DFT results

Formula, Symmetry, Case, Theory, Remark, Result, experiment
HgP₁₄Pb, No. 62, -, DFT (r2SCAN), -, ΔHf -0.06 eV/atom, -
γ-cuprous iodide, No. 216, -, DFT (PBE), -, cell volume per atom 28.5 A^3/atom, volume = 29.08 Å³/atom (diffraction)
MnCoBe4, P63mc, -, DFT (r2SCAN), -, bulk elastic modulus 154 GPa, -
Ba₂Pt₃Sb₃Sr, No. 155, -, DFT (PBE), -, N(E) within ~0.4 eV of EF 0.543 states/eV per atom, -
ZnCd3Te4, P-43m, -, DFT (PBE), doubtful: it includes the strain energy of another functional's geometry, mixing enthalpy with respect to F-43m CdTe and F-43m ZnTe 6.454 meV/atom, -
B₂NiTa, No. 62, -, DFT (r2SCAN), -, rigidity modulus 197.1 GPa; elastic modulus (E) 486 GPa, -
LaSbTe, No. 129, -, rev-vdW-DF2, -, net spin moment 0.00 μB per atom, -
Ba₄CrO₁₂OsTc₂, No. 123, -, r²SCAN+U, -, maximum local magnetic moment 2.34 μ_B; magnetization 0.00 T, -
Cd₂LuO₆Ta, No. 146, -, r²SCANh, -, cell volume per atom 12.8 A^3/atom, -
F₆HgZn₂, No. 162, -, DFT (r2SCAN), -, calculated energy band gap 2.52 eV, -
Cl₅K₄Na, No. 166, "(11-20) surface plane, 8.8-Å-thick slab", DFT (PBE), -, calculated energy band gap 4.33 eV, -
CoLaSi₃, No. 107, "(1 1 0) surface plane, nonmagnetic calculation", DFT (r2SCAN), -, work function φ 3.92 eV, -
AlRu₃, No. 225, lattice parameters set to Cu₃Al values, vdW-DF-C09, -, net spin moment 0.00 μB per atom, -
InO₆TaTi, No. 14, -, DFT (r2SCAN), without LO-TO splitting, ω_max(Γ) 846 cm-1, -
NaSr2IO6, R-3, -, hybrid DFT (HSE06), -, calculated energy band gap 4.80 eV, -
body-centered tetragonal elemental gallium, -, nonmagnetic calculation, DFT (r2SCAN), -, cell volume per atom 17.8 A^3/atom, "Ga (Cmcm): volume = 18.68 Å³/atom (257 K, diffraction)"
AuClCsF₂, No. 139, -, DFT (r2SCAN), -, net spin moment 0.00 μB per atom, -
KSb₂Zn₂, No. 139, -, DFT (PBEsol), -, electrical resistivity of a square nanowire 8 nm wide at 300 K 35.8 micro-ohm cm, -
AgGa, No. 187, -, DFT (PBE), -, "average electron speed at the Fermi level 11.74 10⁵ m/s; direction-averaged Drude plasma frequency 7.707 eV; ħω_p,ab 7.660 eV; ħω_p,c 7.801 eV; direction-averaged resistivity scaling figure of merit (ρ0λ) 10.45 10⁻¹⁶ Ω m²; basal-plane resistivity scaling figure of merit (ρ0λ) 10.50 10⁻¹⁶ Ω m²", -
Pb₂Rh₃Tl, No. 191, -, DFT (r2SCAN), -, density ρ 12.30 g cm⁻³; energy relative to the most stable decomposition products -29 meV/atom; cohesive energy 4.13 eV/atom; DOS at the Fermi level 0.51 per eV per atom, -
GaGeMn₂Y, No. 107, -, DFT (r2SCAN), -, cell volume per atom 18.1 A^3/atom, -
rutile magnesium difluoride, -, pressurized to 6 GPa, DFT (PBEsol), -, VRH shear modulus G 45.29 GPa; Young's modulus E in the Hill approximation 121.5 GPa; C11 152.7 GPa; C12 134.9 GPa; C13 86.51 GPa, "MgF2 (P42/mnm) at ambient pressure: Young's modulus = 142 GPa (293 K), C11 = 138 GPa (single crystal), C12 = 90.03 GPa (single crystal, 300 K), C13 = 62 GPa (single crystal); MgF2 (rutile, P42/mnm) at ambient pressure: shear modulus = 54.31 GPa (single crystal, 298 K, Hill average from single-crystal constants, ultrasonic pulse)"
LiO₃Ru, No. 161, "double counting: following, kelvin: 600", "PBEsol+DMFT at 600 K, paramagnetic", -, "DMFT bandgap Eg in the PM phase 0.0 eV; m*/m_band (DMFT) 2.0; DMFT Sommerfeld coefficient Cel/T per formula unit 17.5 mJ/(mol K²); largest long-time local moment (z component, paramagnetic DMFT) 0.9 μ_B; maximum DMFT instantaneous local moment √⟨m_z²⟩ 1.90 μ_B", -
Al₂InN₃, No. 119, "-4.5% (001) biaxial strain, out-of-plane dimension fixed", GLLB-SC, doubtful, orientationally averaged effective hole mass (harmonic average) 0.653 m₀, -
IrNb3S6, P6322, -, DFT (r2SCAN), -, cell volume per atom 17.3 A^3/atom, -
LuO₄U, No. 166, -, r²SCAN+rVV10, -, density ρ 10.66 g cm⁻³; cohesive energy 7.45 eV/atom, -
w-aluminium nitride, -, (0001) in-plane biaxial strain of -2%, PBE+D3(BJ), -, cell volume per atom 10.1 A^3/atom, unstrained AlN (P63mc): volume = 10.43 Å³/atom (diffraction)
gadolinium monotelluride, No. 221, -, DFT (PBE), -, maximum local magnetic moment 7.29 μ_B; magnetization 1.60 T; abs((N_↑ − N_↓)/(N_↑ + N_↓)) at EF 69 %; E(lowest non-FM order) − E(FM) 57 meV per magnetic atom, -
Be₃Eu₄F₂Ge₃, No. 160, -, DFT (r2SCAN), -, ΔHf -1.42 eV/atom, -
C₂Tc₂U, No. 164, -, DFT (r2SCAN), the magnetic order is undecided, net spin moment 0.32 μB per atom, -
Br₂CsRb, No. 166, -, DFT (r2SCAN), -, ΔHf -2.00 eV/atom, -
zirconium thallium carbide MAX phase, -, -, DFT (PBEsol), -, ρ_max/ρ_min over crystal directions 5.97; minimum eigenvalue of the electron-phonon resistivity tensor ρe-ph at 300 K 10.11 micro-ohm cm; electrical resistivity of a square nanowire 8 nm wide at 300 K 21.4 micro-ohm cm; Drude transport lifetime τtr at T = 300 K 24.3 fs; unscreened plasma energy ħω_p calculated with the PBEsol functional 3.79 eV; phonon-limited electrical resistivity at 77 K from the Ziman formula 1.96 micro-ohm cm, -